α-magnesium bismuthide (P-3m1) by optB88-vdW -> K_0 37 GPa; vs measured: bulk modulus = 38.4 GPa (resonant ultrasound spectroscopy)